[PBEsol] Ruddlesden-Popper Sr2TiO4, +1.5% uniaxial strain along [110] (remark: without LO-TO splitting): ω_max(Γ) = 562 cm⁻¹; vs expt.: unstrained Sr2TiO4 (I4/mmm): highest zone-centre phonon 578 cm⁻¹ (powder, Raman)
[HSE06] orthorhombic Pd3Cu5 (Cmmm), neutral Pd vacancy (V(Pd)) (next to 10 Cu and 2 Pd), 32-atom cell, Cu-rich (remark: doubtful: it includes the strain energy of another functional's geometry): formation energy E_f = 1.1 eV
[r2SCAN] tetragonal Ti2V2Ir (I4/mmm): L* (CIELAB colour) = 80, CIE a* = 0.00, b* = 4, CIE 1976 a,b chroma = 4
[r²SCAN+rVV10] monoclinic Rb3LaSm2S6 (C2/m): formation enthalpy = -2.2 eV per atom
[r2SCAN] YRuZn (Pnma): ħω_p = 3.06 eV, Fermi velocity vF (rms) = 3.46 ×10⁵ m/s, ρλ = 19.8 ×10⁻¹⁶ Ω m², ωp,min = 2.17 eV, plasma frequency along the direction where it is highest = 3.53 eV, resistivity × MFP along the best axis = 15.1 ×10⁻¹⁶ Ω m²
[r2SCAN] YGa2 (P6/mmm): superconducting gap Δ = 0.24 meV, superconducting gap spread = 37 %, London penetration depth λL = 52 nm, SC coherence length (ξ) = 390 nm, γ (with electron-phonon mass enhancement) = 4.1 mJ/(K² mol of formula units), N(EF) for both spins = 0.37 per eV per atom
[r²SCAN with HSE06 band edges] triclinic Na4GeO4 (P-1), substitutional Yb impurity at the Na site (Yb(Na)), site 2i at 0.26 0.24 0.01 (remark: further charges may be stable): zero-phonon line energy E_ZPL for capture of an electron by the defect with charge +2 = 2.59 eV, relaxation energy for electron capture in charge state +2 = 0.87 eV, average phonon energy for electron capture in charge state +2 = 69 meV, lower limit of the Huang-Rhys parameter for electron capture at q = +2 = 12.6, classical NMP barrier (e⁻ capture, initial charge state +2) = 0.85 eV, photoluminescence peak energy for radiative recombination of a conduction-band electron with the defect in charge state +2 = 1.72 eV
[r²SCAN+rVV10] LaPuH2Cl4 (P-6m2): E_hull = 40 meV/atom, atomisation energy per atom = 4.25 eV per atom, density = 5.02 g/cm3, formation energy with SOC = -2.006 eV per atom
[MACE-MPA-0 (machine-learned potential)] β-SnS, +2% biaxial strain in the (010) plane: volume = 26 A^3/atom; vs expt.: unstrained SnS (Pnma): volume 24.19 Å³/atom (diffraction)
[r2SCAN] hexagonal Ca2NI (P6_3/mmc): Ca c-axis RMS displacement at 298 K = 0.088 angstrom, root-mean-square displacement of calcium perpendicular to the c axis at 298 K = 0.092 angstrom, N c-axis RMS displacement at 298 K = 0.097 angstrom, root-mean-square displacement of nitrogen perpendicular to the c axis at 298 K = 0.091 angstrom, I c-axis RMS displacement at 298 K = 0.107 angstrom, root-mean-square displacement of iodine perpendicular to the c axis at 298 K = 0.091 angstrom
[r2SCAN] monoclinic AgGaSn3 (C2/m): elastic constant C44 = 3.1 GPa, elastic constant C55 = 9.7 GPa, elastic constant C66 = 15.9 GPa, elastic constant C15 = 1.2 GPa, elastic constant C25 = 4.0 GPa, elastic constant C35 = 3.0 GPa
[PBEsol] layered perovskite Rb2MgF4, +1% uniaxial strain along [100]: lowest optical-branch frequency at the BZ center (negative for an imaginary mode) = 79.06 cm⁻¹
[r²SCAN+rVV10] cubic Li2CuSb (F-43m): calculated E_gap = 0.7 eV
[r2SCAN] antiperovskite MgCo3C: first-neighbor distance r(Co–C) = 1.88 angstrom, first-neighbor distance r(Mg–Co) = 2.66 angstrom
[r2SCAN] monoclinic CaCuAg (P2_1/c): ε′(633 nm) = -11, imaginary relative permittivity (2nk) at 633 nm = 11
[r2SCAN] amorphous Al60Zr33Si7 oxynitride with 40% N (remark: a learned potential made the glass): dielectric constant κ (static) = 14.551
[r²SCAN shifted to the HSE06 gap] tetragonal Rb2AmO4 (I4/mmm): n(0) = 2.12, optical dielectric constant = 4.49, index of refraction n for 589 nm light = 2.52, long-wavelength Δn = 0.326, refractive-index anisotropy at 589 nm = 0.977, photon energy hν at the 1 per micron onset of direct absorption = 2.00 eV
[r2SCAN] tetragonal PrMg8Zn4 (I4/mmm), (111) surface plane: surface energy per unit area = 1.0 J/m^2
[r²SCAN+rVV10] KSn3As3 (Pnma): ratio of bulk modulus to shear modulus = 1.39, longitudinal elastic wave velocity (vl) = 3.00 km/s, transverse speed of sound = 1.82 km/s, Debye velocity = 2.01 km/s, Debye temperature = 195 K, minimal lattice thermal conductivity (k_min) = 0.39 W/(m·K)
[PBEsol+SOC] tetragonal UFe2Ge2 (I4/mmm), +2% uniaxial strain along [001]: net spin moment = 0.2 μB/atom
[r2SCAN] orthorhombic Y4ThAs5 (Immm): room-temperature resistivity = 21 micro-ohm cm
[r2SCAN] orthorhombic CrRhIr2 (Amm2): Rh-site μ_spin magnitude (incl. SOC) = 0.19 μ_B, Ir-site μ_spin magnitude (incl. SOC) = 0.17 μ_B, net spin magnetic moment including spin–orbit interaction = 0.61 μB per formula unit
[PBEsol+SOC] Fe3IrN (Pm-3m): calculated E_gap = 0.0 eV
[r2SCAN] monoclinic Y2PtGa3 (Cm): total DOS at the Fermi energy calculated with SOC = 0.38 per eV per atom
[r2SCAN] cubic VCr2Fe (F-43m): magnetic polarization J = 0.20 T, degree of spin polarisation at the Fermi energy = 62 %
[r2SCAN] NiIr4CuGa2 (P4/mmm), 193Ir Mössbauer spectrum: Ir isomer shift δ (vs. Ir metal) = -0.98 mm/s
[r2SCAN] tetragonal ZrRu4Ga3 (P4/mmm): density = 10.16 g/cm3, average nearest-neighbor distance ⟨dNN⟩ = 2.628 angstrom, a = 4.335 angstrom, cell length c = 6.132 angstrom, average Ga-site bond length (8 nearest neighbors) = 2.638 angstrom
[PET-MAD-S 1.6 (machine-learned potential)] orthorhombic Ti3Mo5 (Fmmm): lowest optical-branch frequency at the BZ center (negative for an imaginary mode) = 153.9 cm⁻¹
[r²SCAN+U] trigonal LaUTiO6 (P-31c): E_hull = 59 meV/atom, density = 6.55 g/cm3
[r²SCAN with HSE06 band edges] hexagonal CaCuSb (P6_3/mmc), Sb vacancy (V(Sb)) (remark: further charges may be stable): (−1/−2) thermodynamic transition level above the valence band edge = 0.17 eV, (−1/−2) thermodynamic transition level below the conduction band edge = 0.12 eV
[r²SCAN+rVV10] P4_12_12 SiO2 (100)/F-43m LiZnN (110) stack: shortest interfacial contact distance = 1.70 angstrom
[r²SCAN+rVV10] Si3B4O12 (C2), (100) surface: surface energy per unit area = 0.6 J/m^2